DFT results

Ag3Au3Ta2Te8 (#160)
functional: r²SCAN+rVV10
magnetization M: 0.00 μB/atom

Ba5AgV3O12 (#176)
functional: r²SCAN+U
magnetization M: 0.00 μB/atom

MoPt2-type VPt2
functional: vdW-DF3-opt2
magnetization M: 0.00 μB/atom

Y2Nb3FeGe4 (#21)
functional: DFT (PBEsol)
magnetization M: 0.23 μB/atom

CaHf3N4 (#194)
functional: DFT (r2SCAN)
magnetization M: 0.00 μB/atom

MnIr3Zn2 (#65)
functional: DFT (r2SCAN)
magnetization M: 0.00 μB/atom

NiPd2Cu (Fm-3m)
functional: DFT (r2SCAN)
magnetization M: 0.35 μB/atom

FeCo2Pt, (100) film, about 7 Å thick, with Ru for the outermost Fe
functional: v2-sregTM
magnetization M: 1.55 μB/atom

MgCo3Al2 (1 1 0) surface (#123), 4.0 Å thick film
functional: DFT (PBEsol)
magnetization M: 0.59 μB/atom

Na4SnGeBr2Cl6 (#6)
functional: r²SCAN+rVV10
magnetization M: 0.00 μB/atom

CoCu (#221), pressurized to 10 GPa
functional: DFT (PBEsol)
magnetization M: 0.71 μB/atom

NaNb8C6As4 (P2/m)
functional: DFT (r2SCAN)
magnetization M: 0.00 μB/atom

MgHgSn2P4 (#82)
functional: DFT (r2SCAN)
magnetization M: 0.00 μB/atom

Ce4As3 (I-43d)
functional: r²SCAN+rVV10
magnetization M: 0.95 μB/atom

MnSn2 (I4/mcm)
functional: DFT (LDA)
magnetization M: 0.78 μB/atom

CrGa4Ge (I4/m)
functional: DFT (r2SCAN)
magnetization M: 0.00 μB/atom

Fe5B3 (I4/mcm)
functional: DFT (r2SCAN)
magnetization M: 1.45 μB/atom

Ti3Mo2C3N2 (#166)
functional: DFT (r2SCAN)
magnetization M: 0.00 μB/atom

Rb2NaCu2Cl6 (#12)
functional: r²SCAN+U+rVV10
magnetization M: 0.09 μB/atom

Sc6ZnIn3 (#11)
functional: DFT (r2SCAN)
magnetization M: 0.25 μB/atom

Ba3MoS6 (#36)
functional: DFT (r2SCAN)
magnetization M: 0.00 μB/atom

Ba5Y8Zn4O21 (#87)
functional: DFT (r2SCAN)
magnetization M: 0.00 μB/atom

VZrS2Se2 (#164), pressurized to 3 GPa
functional: DFT (LDA)
magnetization M: 0.11 μB/atom

Y2Mn3NiSi4 (#115)
functional: DFT (r2SCAN)
magnetization M: 0.83 μB/atom

Ta3Te2S4 (P3m1)
functional: r²SCAN+rVV10
magnetization M: 0.05 μB/atom

MnGaGe (I4/mmm), (001) surface, 5.7 Å film
functional: rVV10+SOC
magnetization M: 0.65 μB/atom

pyrochlore La2Hf2O7
functional: r²SCAN+rVV10
magnetization M: 0.00 μB/atom

cubic Pu3Ga
functional: DFT (LDA)
remark: not the ground state
magnetization M: 3.84 μB/atom

BiCrIrO6 (#102)
functional: r²SCAN+U
magnetization M: 0.22 μB/atom

Rb3Rh2O4 (#63)
functional: DFT (r2SCAN)
magnetization M: 0.00 μB/atom

ZrTi3N4 (#65)
functional: DFT (r2SCAN)
magnetization M: 0.00 μB/atom

USbSe (#129)
functional: r²SCAN+rVV10
magnetization M: 0.93 μB/atom
measured: saturation moment per atom 0.56 μB (5 K, spontaneous moment from easy-axis magnetisation)